First-principles data

r2SCAN meta-GGA gives spinel GeSi$_2$N$_4$ a density of 5.01 g/cm³, an energy above competing phases of 95 meV/atom and a cohesive energy of 5.44 eV/atom.
r²SCAN+rVV10 gives the mercury rhenium chloride HgReCl$_6$ in P-31c a density of 4.81 g/cm³, an energy above competing phases of -16 meV/atom and a cohesive energy of 2.97 eV/atom.
PBEsol with the coupling to phonons predicts that YPt5Al2 in I4/mmm has a Sommerfeld coefficient γ of 4.29 mJ/(mol K²).
r2SCAN meta-GGA gives Sr3MnRuO7 in I4mm (remark: the magnetic order is undecided) a largest atomic moment of 2.68 μB, a magnetisation of 0.00 T, a size of the spin polarisation at Fermi level of 0.0 % and a lead of parallel spins over the best other order of -12 meV per magnetic atom.
HSE06 hybrid DFT predicts that Al$_6$N$_5$P in Cm (cell parameters taken from Ga$_6$N$_5$P) has a calculated smallest direct gap of 1.307 eV.
PBEsol on HSE06 bands + spin-orbit coupling gives the aluminum nitride AlN (+1.5% equibiaxial strain in (0001)) an electron mobility at 300 K (mean over directions) of 735.4 cm²/(V s), an electron mobility at 300 K (in the strained plane, on average) of 876.4 cm²/(V s), an electron mobility at 300 K (normal to the strained plane) of 453.4 cm²/(V s), a hole mobility at 300 K (mean over directions) of 80.50 cm²/(V s), a hole mobility at 300 K (in the strained plane, on average) of 37.17 cm²/(V s) and a hole mobility at 300 K (normal to the strained plane) of 167.2 cm²/(V s). As measured, unstrained AlN (P63mc) has an electron mobility of 426 cm²/(V s) and a hole mobility of 14 cm²/(V s) (298 K).
GGA-PBE gives the rubidium potassium telluride RbKTe in F-43m a transverse speed of sound in a polycrystal of 1.445 km/s and an elastic Debye temperature of 130.4 K.
r2SCAN meta-GGA predicts that ordered MnGe$_{0.5}$Si$_{0.5}$Te$_3$ in R3 has a largest atomic moment of 4.20 μB, a magnetisation of 0.31 T, a size of the spin polarisation at Fermi level of 100 % and a lead of parallel spins over the best other order of 33 meV per magnetic atom.
PET-OMAD-S (machine-learned potential) predicts that half-Heusler InLiGe (remark: without LO-TO splitting) has a top optical phonon of 258 cm⁻¹.
r²SCAN+rVV10 predicts that the thallium indium selenide Tl$_3$In$_5$Se$_8$ in P422 has a net moment of 0.00 μB per atom.
GGA-PBEsol predicts that NbHfCaSrO$_6$ in F-43m has a volume of 13.2 Å³ per atom.
r²SCAN+rVV10 gives the cesium cadmium antimonide CsCdSb in P4/nmm a net moment of 0.00 μB per atom.
rev-vdW-DF2 gives ScAgO2 in P63/mmc a calculated band gap of 2.25 eV. When ScAgO2 (R-3m) is measured, the optical gap is 3.8 eV (powder, diffuse reflectance).
r2SCAN meta-GGA predicts that AlIn$_2$P$_2$As in I-4m2 has an energy of formation of -0.47 eV per atom.
r2SCAN meta-GGA gives YPb$_2$SbO$_6$ in C2/c an energy of formation of -2.07 eV per atom.
r²SCAN+rVV10 predicts that the ruthenium phosphide RuP$_4$ in P2$_1$/c has a density of 4.78 g/cm³, an energy above competing phases of 8 meV/atom and a cohesive energy of 4.71 eV/atom. When RuP4 (r (CdP4 type), P21/c) is measured, the density is 4.86 g/cm³ (298 K, X-ray density).
r2SCAN meta-GGA predicts that Zr$_2$BeN$_3$F in P2$_1$ has a volume of 11.4 Å³ per atom.
r2SCAN meta-GGA gives CsK3Br4 in P-6m2 a density of 2.38 g/cm³, an energy above competing phases of 91 meV/atom and a cohesive energy of 2.98 eV/atom.
r2SCAN meta-GGA predicts that GaTi4N3 in P63/mmc has a volume of 11.2 Å³ per atom.
HSE06@PBE predicts that KNaH2 in P4/mmm has a calculated band gap of 3.46 eV.
HSE06 hybrid DFT predicts that SnGeTe2 in P4/mmm has a calculated band gap of 0.00 eV.
r2SCAN meta-GGA gives the barium aluminum niobium oxide Ba$_2$AlNbO$_6$ in R-3m a density of 6.06 g/cm³, an energy above competing phases of 36 meV/atom and a cohesive energy of 6.31 eV/atom.
r²SCAN+U predicts that α-MnSO$_4$ has an energy of formation of -1.82 eV per atom. Experiment gives it a formation enthalpy of -254.6 kcal/mol, or -1.8401 eV/atom (298 K, evaluated from literature data).
GGA-PBEsol gives the indium nitride InN (-0.8% equibiaxial strain in (0001)) a bulk modulus of 141 GPa. Measurements on unstrained InN (wurtzite, P63mc) find a bulk modulus of 140 GPa (300 K, adiabatic, derived from measured elastic constants).